crystal & symmetry & case & functional & remark & result & experiment \\
\hline
Cmcm ZrTe5(010) on P63/mmc InSe(0001) & - & - & r²SCAN+rVV10 & this method failed a lab check: work of separation & work of separation 0.18 J/m² & - \\
β-gallium sesquioxide & C2/m, no. 12 & Ti hopping between interstitial positions, charge state +2 & r2SCAN & In r2SCAN a form with the displaced host atom further from the guest, or the host further rearranged, lies up to 0.2 eV below the lowest compact form; In r2SCAN, at the highest saddle, a mostly filled level lies 0.21 eV above the host's conduction edge, so with that method's gap the defect may not hold this charge there; The program warned of excitonic_instability at the lowest form or on the highest hop, so an electronic state may not be the lowest; At the highest saddle the closed shell isn't the lowest electronic state & migration barrier (along [0 0 1]) 1.23 eV; upper bound on the migration barrier (within the (1 0 0) plane) 1.63 eV; upper bound on the migration barrier (in all three dimensions) 2.13 eV & - \\
ordered PtSe₀.₅S₀.₅ & P4̄m2, no. 115 & - & r2SCAN & - & distance to the next valence band 0.00 eV & - \\
YbGeI₄ & C2/m, no. 12 & - & r²SCAN+rVV10 & - & electron mass within layers 0.40 m_e; electron density of states mass 0.94 m_e; effective density of conduction states at 300 K 2.3e+19 per cm³; distance to the next conduction band 0.48 eV; hole mass 34 m_e; hole mass within layers 23 m_e & - \\
Ga₅NP₄ & I4̄, no. 82 & - & PET-OMAD-S (machine-learned potential) & - & lowest optical phonon at the zone centre (negative if imaginary) 110.4 cm⁻¹; mean lattice thermal conductivity at 300 K 65.24 W/(m K); lattice thermal conductivity across the c axis at 300 K 65.22 W/(m K); lattice thermal conductivity along the c axis at 300 K 65.27 W/(m K); mean lattice thermal conductivity at 300 K with a single isotope of each element 69.52 W/(m K) & - \\
TiSe₂O₅ & C2/c, no. 15 & - & r²SCAN+U+rVV10 & - & distance to the next valence band 0.42 eV & - \\
CaZnAl₃ & I4̄m2, no. 119 & - & r2SCAN & - & mean interband ε2 from 800 to 2500 nm 26 & - \\
La16SnSi11 & P-4 & (100) surface & r2SCAN & perhaps lowered by a distortion & surface energy 1.00 J/m2 & - \\
Sc₂Ni₃PtSi₄ & P4̄m2, no. 115 & - & r2SCAN & - & states at Fermi level with spin-orbit coupling 0.37 per eV per atom; cohesive energy with spin-orbit coupling 5.42 eV/atom & - \\
CuHg2GaTe4 & I-4 & - & r²SCAN+rVV10 & - & elastic constant (C11) 66.1 GPa; elastic constant (C12) 42.2 GPa; elastic constant (C13) 42.0 GPa; elastic constant (C33) 63.1 GPa; elastic constant (C44) 26.8 GPa; elastic constant (C66) 27.2 GPa & - \\
GdV₂O₄ & Pnma, no. 62 & - & r²SCAN+rVV10 & - & shear modulus 95 GPa; Young's modulus 245 GPa & - \\
Ti7Si3 & P63mc & - & r2SCAN & the magnetic order is undecided & largest atomic moment 0.13 μB; magnetisation 0.07 T; size of the spin polarisation at Fermi level 28 %; lead of parallel spins over the best other order 0.0 meV per magnetic atom & - \\
Np(P₂S₆)₂ & I4₁/a, no. 88 & - & r2SCAN & - & shear modulus 6.4 GPa; Young's modulus 17.4 GPa; Poisson ratio 0.37; density 2.90 g/cm³; hydrostatic bulk modulus 18.9 GPa; universal anisotropy index 8.0 & - \\
titanium(II) selenide (TiSe) & P6̄m2, no. 187 & (112̄0) surface, 10.1 Å thick layer & HSE06 & - & density of states within about 0.2 eV of the Fermi level 0.214 states/eV per atom & - \\
C₁₆H₁₂O₅S & P1̄, no. 2 & - & r²SCAN+rVV10 & - & electrons per atom (filled shells, S 3p) 1.6; band centre from the valence band top (filled shells, S 3p) -8.05 eV & - \\
α-cristobalite SiO2 & P41212 & - & BKS (force field) & - & volume 13.2 Å³/atom & volume = 14.27 Å³/atom (diffraction) \\